First-principles data

compound & symmetry & system & experiment & functional & remark & result \\
\hline
Pu$_2$RuPt$_3$Si$_4$ & P-4m2, No. 115 & - & - & r2SCAN & - & convex hull distance ΔE$_{hull}$ 0.0 meV per atom; cohesive energy per atom 5.87 eV/atom; density of states at the Fermi level 0.58 per eV per atom; γ$_{bare}$ 13.7 mJ/(mol K²); calculated density 12.43 g/cm³; formation energy with SOC -1.019 eV/atom \\
Ti$_2$Ni$_3$Cu$_3$ & R32, No. 155 & - & - & a learned potential, quasi-harmonic to first order, at constant pressure, without any electrons' part, on a structure that the potential relaxed and DFT didn't & - & MLIP-predicted specific heat at constant pressure at room temperature 188.0 J/(mol K) \\
ZrGeAs & Pnma & - & - & r2SCAN & - & convex hull distance ΔE$_{hull}$ 116 meV per atom; cohesive energy per atom 4.92 eV/atom; density of states at the Fermi level 0.49 per eV per atom; γ$_{bare}$ 3.42 mJ/(mol K²); calculated density 6.96 g/cm³ \\
Tc$_2$MnBe$_{16}$ & R3m, No. 160 & - & - & r2SCAN & - & convex hull distance ΔE$_{hull}$ 56 meV per atom; cohesive energy per atom 4.18 eV/atom; density of states at the Fermi level 0.23 per eV per atom; γ$_{bare}$ 10.3 mJ/(mol K²); calculated density 4.02 g/cm³ \\
Sr$_3$TcN$_3$ & R-3, No. 148 & - & - & r2SCAN & - & convex hull distance ΔE$_{hull}$ 0.0 meV per atom; cohesive energy per atom 4.57 eV/atom; density of states at the Fermi level 0.15 per eV per atom; γ$_{bare}$ 2.45 mJ/(mol K²); calculated density 5.02 g/cm³ \\
Mn$_2$SiGe & P2$_1$, No. 4 & - & - & PBEsol+DMFT & - & Sommerfeld parameter γ 27.068 mJ/(mol K²) \\
SnWO$_4$ & P2$_1$/c, No. 14 & - & SnWO4 (phase not stated): standard entropy 151 J/(mol K) (298 K) & r2SCAN & - & phonon entropy S$_{ph}$(50 K) 17.4 J/(mol K); phonon entropy S$_{ph}$(100 K) 46.8 J/(mol K); phonon entropy S$_{ph}$(200 K) 100.2 J/(mol K); phonon entropy S$_{ph}$(298 K) 142.2 J/(mol K); phonon entropy S$_{ph}$(600 K) 232.2 J/(mol K); phonon entropy S$_{ph}$(1000 K) 304.8 J/(mol K) \\
WMo & - & thin film exposing the (111) face, t ≈ 7 Å, outermost W atoms replaced with Ta & - & PBEsol+DMFT & - & Sommerfeld parameter γ 4.120 mJ/(mol K²) \\
LaGaBiSb & C222$_1$, No. 20 & - & - & r2SCAN+rVV10 & - & convex hull distance ΔE$_{hull}$ 14 meV per atom; cohesive energy per atom 3.92 eV/atom; density of states at the Fermi level 0.17 per eV per atom; γ$_{bare}$ 1.60 mJ/(mol K²); calculated density 7.83 g/cm³; formation energy with SOC -0.761 eV/atom \\
Ca2ScTaO6 & P21/m & - & - & r2SCAN & - & C$_V$,m at 50 K 25 J/(mol K); C$_V$,m at 100 K 80 J/(mol K); C$_V$,m at 200 K 158 J/(mol K); C$_V$,m at 298 K 196 J/(mol K); C$_V$,m at 600 K 233 J/(mol K); C$_V$,m at 1000 K 243 J/(mol K) \\
Ir$_2$TaGa & I4/mmm, No. 139 & - & - & r2SCAN & - & convex hull distance ΔE$_{hull}$ 0.0 meV per atom; cohesive energy per atom 6.92 eV/atom; density of states at the Fermi level 0.15 per eV per atom; γ$_{bare}$ 1.44 mJ/(mol K²); calculated density 17.6 g/cm³; formation energy with SOC -0.650 eV/atom \\
amorphous Fe$_{37}$Ni$_{36}$Cr$_5$Si$_{10}$B$_{12}$ (at.%) & - & - & - & r2SCAN & a learned potential made the glass; some cells are partly ordered & vibrational entropy at 300 K 3.22 k_B per atom; zero-point energy 44.8 meV per atom \\
ZrTe$_2$ & P6$_3$mc, No. 186 & - & ZrTe2 (P-3m1): cohesive energy 4.58 eV per atom (heats of formation), density 6.38 g/cm³, formation enthalpy -294.1 kJ/mol (powder, 298.15 K, fluorine combustion calorimetry) & r2SCAN+rVV10 & - & convex hull distance ΔE$_{hull}$ 9 meV per atom; cohesive energy per atom 4.71 eV/atom; density of states at the Fermi level 0.22 per eV per atom; γ$_{bare}$ 1.53 mJ/(mol K²); calculated density 6.06 g/cm³; formation energy with SOC -1.044 eV/atom \\
Ti2VRu & P4/mmm & - & - & r2SCAN & - & convex hull distance ΔE$_{hull}$ 0.0 meV per atom; cohesive energy per atom 5.53 eV/atom; density of states at the Fermi level 0.59 per eV per atom; γ$_{bare}$ 5.52 mJ/(mol K²); calculated density 6.82 g/cm³ \\
WAlB MAB phase & - & - & - & r2SCAN & - & C$_V$,m at 50 K 6.9 J/(mol K); C$_V$,m at 100 K 22.8 J/(mol K); C$_V$,m at 200 K 45.3 J/(mol K); C$_V$,m at 298 K 57.3 J/(mol K); C$_V$,m at 600 K 69.6 J/(mol K); C$_V$,m at 1000 K 72.9 J/(mol K) \\
Y$_4$Pd$_{12}$In & Im-3m, No. 229 & - & - & r2SCAN & - & convex hull distance ΔE$_{hull}$ 23 meV per atom; cohesive energy per atom 4.85 eV/atom; density of states at the Fermi level 0.17 per eV per atom; γ$_{bare}$ 7.0 mJ/(mol K²); calculated density 9.47 g/cm³ \\
Ba$_3$Mg$_4$In$_2$ & C2/m, No. 12 & - & - & r2SCAN & - & convex hull distance ΔE$_{hull}$ 82 meV per atom; cohesive energy per atom 2.22 eV/atom; density of states at the Fermi level 0.78 per eV per atom; γ$_{bare}$ 16.65 mJ/(mol K²); calculated density 3.88 g/cm³ \\
Mg6ScLa & P4/mmm & - & - & r2SCAN & - & convex hull distance ΔE$_{hull}$ 75 meV per atom; cohesive energy per atom 2.30 eV/atom; density of states at the Fermi level 0.94 per eV per atom; γ$_{bare}$ 17.76 mJ/(mol K²); calculated density 2.68 g/cm³ \\
Sc$_5$Co (100) surface & C2/m, No. 12 & film thickness 5.1 Å & - & PBEsol+DMFT & - & Sommerfeld parameter γ 22.698 mJ/(mol K²) \\
CaMnGe3 & P63/mmc & - & - & r2SCAN & - & convex hull distance ΔE$_{hull}$ 85 meV per atom; cohesive energy per atom 3.73 eV/atom; density of states at the Fermi level 0.23 per eV per atom; γ$_{bare}$ 2.75 mJ/(mol K²); calculated density 5.59 g/cm³ \\
K2Zn3RhF12 & C2/m & - & - & r2SCAN & - & convex hull distance ΔE$_{hull}$ 71 meV per atom; cohesive energy per atom 3.68 eV/atom; density of states at the Fermi level 0.22 per eV per atom; γ$_{bare}$ 9.4 mJ/(mol K²); calculated density 3.53 g/cm³ \\
Nb$_2$Co & P-3m1, No. 164 & (0001) in-plane biaxial strain of -2% & - & PBEsol+DMFT & - & Sommerfeld parameter γ 19.170 mJ/(mol K²) \\
amorphous In$_{17}$As$_{26}$Se$_{57}$ (at.%) & - & - & - & r2SCAN+rVV10 & a learned potential made the glass & vibrational entropy at 300 K 5.02 k_B per atom; zero-point energy 24.9 meV per atom \\
Mg$_5$Zn$_2$In$_4$ & Pbam, No. 55 & - & - & r2SCAN & - & convex hull distance ΔE$_{hull}$ 45 meV per atom; cohesive energy per atom 2.02 eV/atom; density of states at the Fermi level 0.36 per eV per atom; γ$_{bare}$ 9.2 mJ/(mol K²); calculated density 5.09 g/cm³ \\